HSE06 predicts that rhombohedral KNbO3 in R3m (-1% biaxial strain in the (11-20) plane) has a calculated minimum vertical band gap of 4.501 eV.
r²SCAN gives Cu4ZrS4 in I-42m (biaxially strained by +0.8% in the (110) plane) a calculated minimum vertical band gap of 1.983 eV.
TPSSh predicts that Sr2GaTaO6 in C2/m has a calculated minimum vertical band gap of 5.121 eV.
PBEsol gives BaGa2O4 in P21 a calculated minimum vertical band gap of 3.221 eV.
DD-RSH-CAM predicts that C18H15ClF3NO in P1 has a calculated minimum vertical band gap of 6.412 eV.
B1WC gives Ga5Al3Sb4As4 in Amm2 (+3% uniaxial strain along [100]) a calculated minimum vertical band gap of 0.782 eV.
HSE06 gives MgHgGe2As4 in I-4 (+1.2% uniaxial strain along [001]) a calculated minimum vertical band gap of 0.646 eV, a strain energy per atom of 0.568 meV per atom and a uniaxial stress (tension positive) of 0.614 GPa.
DD-r2SCANH gives LaGaN2 in P3_121 (-3.6% [0001] uniaxial strain, lateral dimensions fixed) a calculated minimum vertical band gap of 4.368 eV.
sX-LDA predicts that Pb2Sn2SSe3(110) surface in P4mm (6.0 Å thin film) has a calculated minimum vertical band gap of 1.246 eV.
HSE06 gives SrPb3Se4 in Cmmm (using the SrPb3S4 cell parameters) a calculated minimum vertical band gap of 0.847 eV.
LDA predicts that Tl2GeSe3 in P-1 (biaxially strained by +1.5% in the (001) plane) has a calculated minimum vertical band gap of 1.229 eV. As measured, unstrained Tl2GeSe3 (triclinic, P-1) has a band gap of 1.7 eV.
HSE06 predicts that BiIn3Se6 in P2_1/m has a calculated minimum vertical band gap of 1.841 eV.
HISS predicts that Ba2SeH2 in P-3m1 has a calculated minimum vertical band gap of 3.653 eV.
PBE0-1/3 gives Hf3ZrO8 in P-4m2 ((100) plane strained biaxially by -2.25%, remaining dimensions unchanged) a calculated minimum vertical band gap of 7.626 eV.
HSEsol gives Pb4GeSe5(110) surface in I4 (13.4 Å thin film) a calculated minimum vertical band gap of 1.457 eV. In the lab, bulk Pb4GeSe5 (alloy, Fm-3m) shows a band gap of 0.35 eV (300 K).
PBEsol predicts that AcAgOS in P4/nmm (using the AcAgOSe cell parameters) has a calculated minimum vertical band gap of 0.995 eV.
GW (G0W0@PBE) gives CaPb2Hf3O9 in Cmmm (at 4.5 GPa) a calculated minimum vertical band gap of 3.830 eV.
HISS gives AgCuGa2Te3S in Cm a calculated minimum vertical band gap of 0.991 eV.
r²SCAN predicts that Sr2Cu2MgO2S2 in I4/mmm has a calculated minimum vertical band gap of 2.027 eV.
SCAN predicts that Rb2KInI4 in P2/m has a calculated minimum vertical band gap of 3.351 eV.
HSE06+D3 predicts that As2S2Se in R-3m (using the Sb2S2Se cell parameters) has a calculated minimum vertical band gap of 1.303 eV.
GW (G0W0@r2SCAN) predicts that Ga5AsSb4 in I-4 has a calculated minimum vertical band gap of 0.970 eV. In experiments on GaAs0.2Sb0.8 (alloy, F-43m), the band gap is 0.68 eV (polycrystal, 300 K, optical).
mTASK gives BaSnO3 in R-3c (using the PbSnO3 cell parameters) a calculated minimum vertical band gap of 2.875 eV. Measurements on unstrained BaSnO3 (cubic perovskite, Pm-3m) find a smallest direct gap of 3.1 eV (single crystal, optical transmission).
AK13 predicts that SnGeS2Se2 in Cm has a calculated minimum vertical band gap of 1.221 eV.